DFT results

DFT-r2SCAN predicts that InSbO4 (indium antimonate) in P21/c has a zz component of the In electric-field-gradient tensor in its principal axis system of -6.65 ×10²¹ V/m², an electric field gradient asymmetry η at the indium nucleus of 0.65, an In quadrupolar coupling constant CQ (absolute value) of 124 MHz, a frequency of the uppermost In NQR line of 20.0 MHz, a zz component of the Sb electric-field-gradient tensor in its principal axis system of 6.62 ×10²¹ V/m² and an electric field gradient asymmetry η at the antimony nucleus of 0.35. r2SCAN+rVV10 with HSE06 band edges gives Zn-site Al (Al_Zn) in Zn3Te2Se in Cc (4a site at x = 0, y = 0.08, z = 0, growth conditions giving the lowest defect formation energy) a defect formation energy of the +1 charge state for EF at the valence band edge of -0.81 eV, a defect formation energy of the 0 charge state for EF at the valence band edge of 1.40 eV and a defect formation energy of the -1 charge state for EF at the valence band edge of 3.80 eV. r2SCAN + spin-orbit coupling gives Tl2PaSbO6 in Fm-3m an Eg (r2SCAN+SOC) of 1.94 eV. DFT-HSE06 gives N on O's site next to W on In's site in InGaZnO4 in P2/m (an ordered alloy) (remark: N_O–W_In(+5) is lower with its parts further apart; the host may rearrange around N_O–W_In(+5); N_O–W_In(+5) may not be converged) a defect magnetic moment μ in the q = +5 state of 1 Bohr magnetons. r2SCAN+rVV10 gives MgPSe2S in C2/m (T = 600 K) a median velocity of phonons carrying heat along the best-conducting direction of 2.6 km/s and a κ-weighted median phonon lifetime for transport along the most conductive direction of 8.5 ps. r2SCAN shifted to the HSE06 gap + spin-orbit coupling predicts that BiSeCl (bismuth selenide chloride) in Pnma has a n (E ∥ a, λ = 589 nm) of 3.35, a b-axis refractive index at 589 nm of 3.98 and a real part of the refractive index for E ∥ c at 589 nm of 3.45. rev-vdW-DF2 predicts that Fe2(SeO3)3 (iron(III) selenite) in P63/m has a spin contribution to the Fe magnetic moment of 3.62 Bohr magnetons. PET-MAD-S 1.6 (machine-learned potential) gives MgY2Ag in P4/mmm a lowest optical-branch frequency at the BZ center (negative for an imaginary mode) of 90.15 cm-1. DFT-r2SCAN predicts that Rh2ZnIn2 in P4/mbm has a cell volume per atom of 17.2 Å^3/atom. r2SCAN+rVV10 predicts that C10H4Br4N2 in Cc has a hole mass along an axis tilted 10° from [10−1] of 5.4 mₑ, a hole mass along an axis tilted 11° from [101] of 16 mₑ and a m*h,b of 45 mₑ. DFT-r2SCAN predicts that neutral antisite Mn on the Ir sublattice (Mn_Ir) (13-fold site) in Ti5MnIr6 in Immm (24-atom simulation cell) has a density of states within about 0.4 eV of the Fermi energy of 0.597 states/eV per atom, a spin polarization P close to the Fermi level of -22.98 %, a cell spin magnetic moment of 6.374 Bohr magnetons and a largest atomic spin magnetic moment of 3.393 Bohr magnetons. DFT-r2SCAN predicts that BaSO3 (barium sulphite) in Pm has a stiffness coefficient c11 of 101 GPa, a stiffness coefficient c12 of 48.1 GPa, a stiffness coefficient c13 of 23.5 GPa, a stiffness coefficient c22 of 102 GPa, a stiffness coefficient c23 of 27.4 GPa and a stiffness coefficient c33 of 86.6 GPa. DFT-HSE06 gives Hf2MnTe4 in C2/m a magnetic moment per atom of 0.58 Bohr magnetons per atom. r2SCAN + spin-orbit coupling gives mobile holes (h⁺) in Pd2GeO6 in C2/m a 300 K Seebeck coefficient when doped to 1e+18 carriers per cubic centimeter of 689 uV/K, a 300 K Seebeck coefficient when doped to 1e+19 carriers per cubic centimeter of 491 uV/K, a 300 K Seebeck coefficient when doped to 1e+20 carriers per cubic centimeter of 296 uV/K and a 300 K Seebeck coefficient when doped to 1e+21 carriers per cubic centimeter of 127 uV/K. DFT-r2SCAN gives famatinite-type Cu3AsSe4 (+1.6% strain applied along the [001] axis) a lowest optical-branch frequency at the BZ center (negative for an imaginary mode) of 63.62 cm-1. DFT-r2SCAN predicts that SrPtGe in I41md has a bare plasma frequency ωpl of 2.35 eV, a root mean square (RMS) electron velocity on the Fermi surface of 3.55 ×10⁵ m/s, a resistivity–mean free path product (ρλ) of 39.2 ×10⁻¹⁶ Ω m², a smallest principal plasma frequency of 2.32 eV, a max. plasma freq. of 2.41 eV and a resistivity–mean free path product along the best axis of 33.3 ×10⁻¹⁶ Ω m². r2SCAN+rVV10 gives CsGdHgSe3 in Cmcm an electron effective mass me* along the a direction of 0.26 mₑ, a conduction-band effective mass along c of 0.26 mₑ and an electron effective mass along b of 0.50 mₑ. DFT-r2SCAN predicts that Rb2PrGdO4 in P-3m1 has a total magnetic moment without the Pr 4f contribution of 0.00 μB per formula unit. DFT-HSE06 predicts that C17H16N2 in P-1 has a calculated energy band gap of 3.58 eV. r2SCAN+rVV10 gives Ag3SnTe2 in C2/m a ΔHf of -0.01 eV/atom. DFT-r2SCAN predicts that SrNiCu in P-6m2 has a reflectivity at 450 nm of 53 %, a reflectivity at 550 nm of 49 %, a reflectivity at 633 nm of 48 % and a reflectivity at 650 nm of 49 %. DFT-r2SCAN gives terlinguaite (Hg2OCl) a stiffness coefficient c44 of 25.7 GPa, a stiffness coefficient c55 of 18.2 GPa, a stiffness coefficient c66 of 11.3 GPa, a stiffness coefficient c15 of 3.2 GPa, a stiffness coefficient c25 of 8.2 GPa and a stiffness coefficient c35 of 0.3 GPa. DFT (LDA) predicts that Cs4OBrI in I4mm (remark: doubtful) has a directionally averaged hole effective mass (harmonic mean) of 0.999 mₑ. DFT-r2SCAN gives Sr2Pd2Si in Fdd2 an occupation n_4d per Pd atom of 9.5, a mean energy of the filled palladium 4d states measured from the Fermi level of -3.45 eV, an occupation n_3p per Si atom of 3.5 and a mean energy of the filled silicon 3p states measured from the Fermi level of -2.73 eV. r2SCAN with HSE06 band edges predicts that F-site O (O_F) in Cs2LiAl3F12 in R-3m (18h site at (0.13, 0.87, 0.18)) has a ZPL (e⁻ capture at q = 0) of 5.42 eV, a relaxation energy E_rel (electron capture, initial charge 0) of 2.12 eV, a mean phonon energy ħω for electron capture at q = 0 of 62 meV, a lower limit of the Huang-Rhys parameter for electron capture at q = 0 of 34.2 and a photoluminescence peak energy for radiative recombination of a conduction-band electron with the defect in charge state 0 of 3.30 eV. DFT-PBE gives Th2S3 (dithorium trisulfide) in Pnma a lattice parameter b of 3.933 angstrom and a cell parameter along the c axis of 10.906 angstrom. Experiment gives it a = 10.99, b = 3.96, c = 10.85 Å (diffraction, on the paper's own axes). DFT-r2SCAN predicts that CuInTe2 in I-42d has a shear modulus of 22 GPa and a Young's modulus of elasticity of 57 GPa. When it is measured, the Young's modulus is 64 GPa (chalcopyrite, ultrasound). DFT-r2SCAN predicts that Zr substituting for Ti at the C54-TiSi2(111)/Si(001) interface (incorporated dose: 0.56x10^14 at/cm2) (remark: an idealized interface; this method failed its lab check) has a segregation energy from bulk C54-TiSi2 of -0.77 eV and a change in n-type Schottky barrier height (doped − undoped) of -0.01 eV. r2SCAN with HSE06 band edges gives O-site C (C_O) in Sc2(SeO3)2(SeO4) in P21/c (4e site (0.27, 0.72, 0.88), in equilibrium with the decomposition products of the host) a defect formation energy of the -1 charge state for EF at the valence band edge of 7.21 eV and a defect formation energy of the -2 charge state for EF at the valence band edge of 11.09 eV. BEEF-vdW predicts that CsLiGeF6 in P312 (+1.5% (0001) biaxial strain) has a strain energy of 0.726 meV atom⁻¹ and an average of the two in-plane principal stresses (tension taken as positive) of 0.720 GPa. DFT-HSE06 predicts that the (001) surface of MgHgZn2Se4 in I-42m (ending in half a plane of Zn over 2 Se, from the bulk band edges) has a surface electron affinity of 4.10 eV. DFT-r2SCAN gives MgCo6Zn6 in Immm a calculated energy band gap of 0.00 eV.